Computed values

ZnCd2Mg2S5 (Imm2), (100)-oriented surface, 6.0-Å-thick slab by GGA-PBEsol → surface ionization energy 5.88 eV
Ti2Ca3O7 (Cmc21), (100)-oriented surface by r2SCAN+rVV10 → surface ionization energy 4.67 eV
SrCuAs (P63/mmc), (0001) surface, ending in half a plane of Sr over CuAs, from the bulk band edges by HSE06 (remark: The ionisation energy lies outside the usual range, so it may be wrong) → surface ionization energy 1.57 eV
Cd2BaK2Te4 (C2/m), (010)-oriented surface, 9.2-Å-thick slab by HISS → surface ionization energy 4.39 eV
O3-NaCoO2 (R-3m), (11-20) surface, 4.3 Å film by HSE06 (remark: doubtful) → surface ionization energy 5.66 eV
double perovskite NbScBa2O6, (100)-oriented surface, terminated by ScNbO4 over Ba2O2, from the bulk band edges by r²SCAN → surface ionization energy 6.21 eV
GeS (R3m), (11-20) surface, 7.5 Å film by LDA → surface ionization energy 5.03 eV; vs observed: GeS (orthorhombic (GeS-type, Pnma)): surface ionisation energy = 5.7 eV (photoemission)
kesterite ZnAg2SiSe4, (110)-oriented surface, terminated by half a plane of AgZn over Se, from the bulk band edges by r²SCAN → surface ionization energy 5.75 eV
SnPbTe2, (11-20) thin film, t_film ≈ 9 Å, surface ∥ parent {110}_cubic, outermost Te → S by rev-vdW-DF2 → ionization energy 4.42 eV
YWN3 (Cmcm), (001) surface, 6.0 Å film by r²SCAN → surface ionization energy 6.45 eV
Cu2SiTe3 (Cmc21), (100)-oriented surface by r²SCAN → surface ionization energy 4.56 eV
MgSrBaAsP (Cmc21), (010)-oriented surface, terminated by Ba over P, from the bulk band edges by HSE06 → surface ionization energy 2.89 eV
CdHg2SeS2 (Cmc21), (110)-oriented surface, terminated by HgCdSeS over HgCdSeS, from the bulk band edges by HSE06 → surface ionization energy 6.06 eV
BaSn2O3 (C2/c), (010) surface, ending in 2 Sn over 2 O, from the bulk band edges by r²SCAN → surface ionization energy 3.81 eV
Zn2SnGeP4 (I-4), (001) surface, ending in half a plane of P over ZnGe, from the bulk band edges by r²SCAN → surface ionization energy 5.60 eV
ScVPt2Sn2 (Pmn21), (010) surface, ending in ScSn over Pt, from the bulk band edges by r²SCAN → surface ionization energy 4.23 eV